Simulation summary

We ran r²SCAN on La2MgAg (space group P4/mmm) and found that its colour CIELAB (L*) is 79, its colour CIELAB (a*) is 0.00, its colour CIELAB (b*) is 4 and its colour CIELAB (C*) is 4. When CuAl (space group P6/mmm) is calculated with SOGGA, the volume is 15 Å³ per atom. Experiment gives CuAl (C2/m) a volume of 14.03 Å³/atom (diffraction). We ran r²SCAN on CoPdSb4 (space group P2/m) and found that its states at the Fermi level is 0.25 per eV per atom. We ran r²SCAN on Sc2Au2Zn (space group P4/mbm) and found that its permittivity at 633 nm (ε1) is -3.3 and its permittivity at 633 nm (ε2) is 15. We ran GGA-PBEsol on Li2BrClF8 (space group P-4) and found that its volume is 16 Å³ per atom. We ran r2SCAN shifted to the HSE06 gap on Rb2SrCr2O8 (space group R-3m) and found that its refractive index at 589 nm (across c) is 1.99 and its refractive index at 589 nm (along c) is 1.98. When Co2MnNiB2 (space group Fmm2) is calculated with r2SCAN+rVV10, the formation energy is -0.3 eV per atom. We ran r²SCAN on amorphous Zr68Si32 (remark: a learned potential made the glass; not converged) and found that its thermopower at 300 K is 0.8 μV/K. When a native Nb interstitial (Nb(i)) in KNb3O8 (space group Cmcm) is calculated with HSE, the transition level above valence band (+5/+4) is 3.14 eV, the transition level below conduction band (+5/+4) is 0.98 eV, the transition level above valence band (+4/+3) is 3.14 eV and the transition level below conduction band (+4/+3) is 0.98 eV. We ran r²SCAN on CaIrZnSn (space group Amm2) and found that its bulk modulus is 68 GPa. We ran r²SCAN on Ti2NbWC4 (space group P2/m) and found that its phonon-limited resistivity at 300 K along the best direction in r2SCAN is 29.71 μΩ cm, its ratio of the highest to the lowest resistivity by direction in r2SCAN is 1.29, its phonon-limited resistivity at 77 K by Ziman's formula in r2SCAN is 4.61 μΩ cm, its rise of the phonon-limited resistivity with temperature at 300 K in r2SCAN is 0.415 % per K, its Drude lifetime of the electrons at 300 K in r2SCAN is 4.8 fs and its plasma energy in r2SCAN is 5.42 eV. We ran r²SCAN on La2AgZn3Ge4 (space group P-4m2) and found that its states at the Fermi level per eV per atom of its element (La 5d) is 0.17, its states at the Fermi level per eV per atom of its element (La 4f) is 0.083, its states at the Fermi level per eV per atom of its element (Ag 4d) is 0.031, its states at the Fermi level per eV per atom of its element (Zn 3d) is 0.007, its states at the Fermi level per eV per atom of its element (Ge 4s) is 0.024 and its states at the Fermi level per eV per atom of its element (Ge 4p) is 0.18.